| Crystal | Symmetry | Method | Bulk modulus B$_{0}$ [GPa] | lab value |
|---|---|---|---|---|
| nickel hydride (Ni$_{2}$H) | Pnnm, no. 58 | r²SCAN | 210 | - |
| lutetium titanium nitride (Lu$_{4}$TiN$_{5}$) | Immm, no. 71 | r²SCAN | 202 | - |
| Ta-Nb-Pd compound TaNb$_{6}$Pd | I4/mmm, no. 139 | GGA-PBEsol | 194 | - |
| rubidium cadmium aluminum telluride (RbCd$_{2}$AlTe$_{4}$) | I-42m, no. 121 | r2SCAN+rVV10 | 28 | - |
| manganese molybdenum telluride (MnMo$_{6}$Te$_{6}$) | C2/m, no. 12 | r2SCAN+rVV10 | 39 | - |
| strontium lanthanum indium selenide (Sr$_{2}$LaInSe$_{4}$) | P2/m, no. 10 | r2SCAN+rVV10 | 46 | - |
| scheelite-type sodium perrhenate | - | r²SCAN | 32 | - |
| Ge$_{3}$P$_{4}$ | P-43m, no. 215 | r²SCAN | 64 | - |
| Ti-Be compound Ti$_{2}$Be | I4/mcm, no. 140 | r²SCAN | 120 | - |
| potassium silver sulfide (K$_{3}$AgS$_{2}$) | R-3c, no. 167 | r2SCAN+rVV10 | 23 | - |
| SrLa2HfO6 | R3 | HISS | 117 | - |
| W-Mo compound W$_{3}$Mo$_{8}$ | C2/m, no. 12 | r²SCAN | 286 | - |
| ordered Ba$_{0.5}$Sr$_{1.5}$Ag | C2/m, no. 12 | r²SCAN | 17 | - |
| bismuth scandium oxide (BiSc$_{2}$O$_{2}$) | I4/mmm, no. 139 | r2SCAN+rVV10 | 89 | - |
| zincblende vanadium nitride | F-43m, no. 216 | r²SCAN | 195 | VN (Fm-3m): bulk modulus 267.7 GPa (film, from elastic constants measured by line-focus acoustic microscopy) |
| La2YBiO4Te2 | Amm2 | SevenNet-l3i5 (machine-learned potential) | 61 | - |